DFT results

Q: What does r2SCAN give for Sc3HfP4 [Cmmm]?
A: The field gradient Vzz (Hf) is 2.11 ×10²¹ V/m², the field gradient's asymmetry (Hf) is 0.73, the quadrupole coupling size (Hf) is 172 MHz and the highest NQR line (Hf) is 34.8 MHz.

Q: What does HSE06 give for In2SiS [R-3m]?
A: The volume is 21.8 Å³/atom.

Task: estimate the HSE06 result for NaUO(PO4) [C2/c].
Answer: calculated band gap 3.54 eV

Q: What does r²SCAN with HSE06 band edges give for O vacancy in Ba2TiO4 [P21/c] (site 4e at 0.33 0.24 0.81) (remark: further charges may be stable)?
A: The transition level above valence band (+2/+1) is 3.44 eV, the transition level below conduction band (+2/+1) is 2.30 eV, the transition level above valence band (+1/0) is 3.92 eV, the transition level below conduction band (+1/0) is 1.81 eV, the transition level above valence band (0/-1) is 5.30 eV and the transition level below conduction band (0/-1) is 0.44 eV.

Task: estimate the r²SCAN+U shifted to the HSE06 gap result for V2O3 [Iba2].
Answer: calculated onset above band gap 0.24 eV, onset of direct absorption at 10 per μm 2.83 eV, direct absorption at 589 nm 0.00 per μm and efficiency of an ideal solar cell 0.5 μm thick by direct absorption 11.0 %

Q: What does r2SCAN give for V4C2AsP [P-6m2]?
A: The bulk modulus is 226 GPa.

Task: estimate the r²SCAN+U+rVV10 result for RbMgMoCl6 [P312].
Answer: effective density of valence states at 300 K 4.2e+20 per cm³, distance to the next valence band of its spin 0.01 eV and distance to the valence top of the other spin 1.01 eV

Task: estimate the r2SCAN result for ScNiPtZn [I-4m2].
Answer: energy of formation -0.73 eV/atom

Task: estimate the r²SCAN+rVV10 result for IrSeCl [P3m1].
Answer: energy above hull 28 meV/atom, cohesive energy 4.39 eV/atom, density 8.06 g/cm³ and formation energy with spin-orbit coupling -0.509 eV/atom

Task: estimate the r²SCAN+U result for PbMn(SO4)2 [P4_32_12].
Answer: Neel temperature 3.7 K, mean field temperature 8.6 K, Curie Weiss temperature -9.2 K and magnon bandwidth 0.92 meV

Q: What does HSE06 + spin-orbit coupling give for hole-type charge carriers in (NH4)2SrFe(CN)6·2H2O [C2/c] (remark: The holes are so heavy that they may hop rather than move in bands, which the calculation assumes)?
A: The Seebeck coefficient at 600 K (doping 1e+18 per cm³) is 797 μV/K, the Seebeck coefficient at 600 K (doping 1e+19 per cm³) is 599 μV/K, the Seebeck coefficient at 600 K (doping 1e+20 per cm³) is 400 μV/K and the Seebeck coefficient at 600 K (doping 1e+21 per cm³) is 204 μV/K.

Q: What does r²SCAN+rVV10 give for TiVMn2S8 [P-1] (P-1 ordering, 33% unlike pairs)?
A: The density is 3.504 g/cm³, the mean distance to the nearest neighbour is 2.347 Å, the lattice constant a is 6.593 Å, the lattice constant b is 6.637 Å and the lattice constant c is 10.60 Å.

Q: What does self-consistent phonons (a learned potential corrected by r²SCAN, on DFT's structure as the potential relaxed it when warm) give for Ni3Sn-type La3Al (temperature: 300)?
A: The lowest static frequency in the superlattice at 300 K by SCPH in a potential corrected to r2SCAN is 27 cm⁻¹, the static frequency of the softest mode that doubles the cell at 300 K by SCPH in a potential corrected to r2SCAN is 35 cm⁻¹, the static frequency of the lowest optical mode at Γ at 300 K by SCPH in a potential corrected to r2SCAN is 30 cm⁻¹, the anharmonicity σ, with zero-point motion, at 300 K by SCPH in a potential corrected to r2SCAN is 0.25, the volume at 300 K by SCPH in a potential corrected to r2SCAN is 31.39 Å³ per atom and the vibrational free energy at 300 K by SCPH in a potential corrected to r2SCAN is -66.4 meV per atom.

Task: estimate the r²SCAN+rVV10 result for Gd2Cl3 (gadolinium sesquichloride) [C2/m].
Answer: distance to the next valence band of its spin 0.24 eV

Q: What does MACE-MPA-0 (machine-learned potential) give for wolframite-type manganese(II) molybdate?
A: The volume is 12.1 Å³/atom.
As measured, MnMoO4 (C2/m) has a volume of 14.23 Å³/atom (diffraction).

Q: What does PET-OMat-S+D3(BJ) (machine-learned potential) give for AgHg2TlTe4 [I-42m]?
A: The lowest optical phonon at the zone centre (negative if imaginary) is 19.74 cm⁻¹, the mean lattice thermal conductivity at 300 K is 0.809 W/(m K), the lattice thermal conductivity across the c axis at 300 K is 0.831 W/(m K), the lattice thermal conductivity along the c axis at 300 K is 0.764 W/(m K) and the mean lattice thermal conductivity at 300 K with a single isotope of each element is 0.810 W/(m K).

Q: What does HSE06 give for a nearest-neighbor N_O–N_O pair in HfSiO4 (hafnium(IV) silicate) [I4_1/amd]?
A: The metastable transition level above valence band (0/-1) is 3.79 eV, the metastable transition level below conduction band (0/-1) is 3.45 eV, the metastable transition level above valence band (-1/-2) is 3.10 eV and the metastable transition level below conduction band (-1/-2) is 4.14 eV.

Task: estimate the r2SCAN result for EuIn4 [C2/m].
Answer: energy of formation -0.41 eV/atom

Q: What does r2SCAN give for LaScTiIr2 [I-4m2]?
A: The mean Bader basin volume (La) is 22.3 Å³, the mean Bader basin volume (Sc) is 10.8 Å³, the mean Bader basin volume (Ti) is 11.7 Å³ and the mean Bader basin volume (Ir) is 30.0 Å³.

Task: estimate the HSE06 result for the (100) YNbSi surface [I4/mmm] (film thickness 3.9 Å).
Answer: density of states within about 0.2 eV of the Fermi level 1.157 states/eV per atom

Task: estimate the r²SCAN+rVV10 result for C20H26N10O14 [P-1].
Answer: distance to the next valence band 0.13 eV

Task: estimate the r²SCAN+rVV10 and r²SCAN result for CaAu2GeSe2S2 [C2].
Answer: strongest infrared line 254 cm-1, strongest infrared line's intensity 404 km/mol, total infrared intensity 1436 km/mol and highest polar longitudinal frequency 374 cm-1

Q: What does r2SCAN give for ScRhGa5 [P4/mmm]?
A: The resistivity times mean free path along worst axis is 19.7 ×10⁻¹⁶ Ω m².

Task: estimate the r2SCAN result for the point defect H_i in Ir2BeSi [Fm-3m].
Answer: binding energy of one added H atom -1.96 eV, volume that one added H atom takes up 4.7 Å³ and change of the cell's net moment with one H atom added 0.00 μB

Q: What does r²SCAN + spin-orbit coupling give for ReNCl4 [I4] (remark: The undoped crystal's own electrons and holes change the coefficient by 10 μV/K or more up to 10¹⁹ per cm³ at 900 K, and the second set's often at heavier doping and lower temperature too. Those values hang on the gap, and on giving electrons and holes the same relaxation time. r2SCAN usually makes a gap too narrow. HSE06 gives these bands a gap of 1.87 eV)?
A: The undoped Seebeck coefficient (900 K) is 35 μV/K.

Task: estimate the Boltzmann equation in PET-MAD, on a structure that the potential relaxed and DFT didn't result for Zn3MoN4 [P-43m] (temperature: 300).
Answer: mean lattice thermal conductivity at 300 K by the Boltzmann equation in a learned potential 45.22 W/(m K), lattice thermal conductivity in its best direction at 300 K by the Boltzmann equation in a learned potential 45.22 W/(m K), lattice thermal conductivity in its worst direction at 300 K by the Boltzmann equation in a learned potential 45.22 W/(m K), ratio of the best direction's lattice thermal conductivity to the worst's at 300 K by the Boltzmann equation in a learned potential 1.00, mean lattice thermal conductivity with one isotope of each element at 300 K by the Boltzmann equation in a learned potential 51.52 W/(m K) and mean width of the phonons, as a share of their frequency, at 300 K by the Boltzmann equation in a learned potential 0.74 %

Task: estimate the r2SCAN result for VMo3N4 [P6_3mc].
Answer: energy of formation -0.68 eV/atom

Task: estimate the r²SCAN+rVV10 result for C14H9Cl3N2OS [P-1].
Answer: mean electron mass 16.00 m_e

Task: estimate the PBEsol+DMFT result for CuZnSn2O6 [R3].
Answer: largest lasting moment of a d shell in the paramagnet 0.930 μB and largest instantaneous moment of a d shell 0.969 μB

Q: What does r²SCAN with HSE06 band edges give for S on F's site in tetragonal LaOF [P4/nmm]?
A: The unpaired electrons (charge +3) is 2, the unpaired electrons (charge +2) is 1, the unpaired electrons (charge +1) is 0.00 and the unpaired electrons (charge -1) is 0.00.

Task: estimate the PBEsol result for the (101) surface of Hf2Ru [P4/mmm] (12.3 Å film).
Answer: work function 3.92 eV

Task: estimate the r²SCAN+U shifted to the HSE06 gap result for CrV6Sb3O24 [R3].
Answer: refractive index at 589 nm (across c) 2.00 and refractive index at 589 nm (along c) 1.99